tin gold indium antimonide SnAu2InSb2 (space group P-4m2)
functional: PET-OMat-S (machine-learned potential)
remark: without LO-TO splitting
highest optical phonon frequency at Γ: 128 cm^-1

Mg2In (space group Pmmn)
functional: MACE-MPA-0 (machine-learned potential)
remark: without LO-TO splitting
highest optical phonon frequency at Γ: 235 cm^-1

CsK3Cl4 (space group Cmmm), +4.5% biaxial strain in the (010) plane
functional: HSE06
remark: without LO-TO splitting
highest optical phonon frequency at Γ: 159 cm^-1

MoCo intermetallic (space group Pmma)
functional: HSE06
remark: without LO-TO splitting
highest optical phonon frequency at Γ: 264 cm^-1

LuTaO4 (space group I41/a)
functional: r²SCAN
remark: without LO-TO splitting
highest optical phonon frequency at Γ: 816 cm^-1

BaSrCaWO6 (space group P-1)
functional: r²SCAN
remark: without LO-TO splitting
highest optical phonon frequency at Γ: 822 cm^-1

Ta2Pb intermetallic (space group I4/mmm), -3.6% biaxial strain in the (110) plane, other dimensions held
functional: r²SCAN
remark: without LO-TO splitting
highest optical phonon frequency at Γ: 187 cm^-1

beta-krypton difluoride (space group P42/mnm), at 0.5 GPa
functional: rVV10
remark: without LO-TO splitting
highest optical phonon frequency at Γ: 498 cm^-1

Ga3NPSb (space group Imm2)
functional: PET-MAD-S 1.6 (machine-learned potential)
remark: without LO-TO splitting
highest optical phonon frequency at Γ: 464 cm^-1

LaHfTaO6 (space group P-31c)
functional: r²SCAN
remark: without LO-TO splitting
highest optical phonon frequency at Γ: 740 cm^-1

schafarzikite-type zinc antimonite
functional: HSE06
remark: without LO-TO splitting
highest optical phonon frequency at Γ: 756 cm^-1
measured: highest zone-centre phonon 676 cm⁻¹ (micro-Raman)

CaZnAsF (space group P4/nmm)
functional: PBEsol
remark: without LO-TO splitting
highest optical phonon frequency at Γ: 308 cm^-1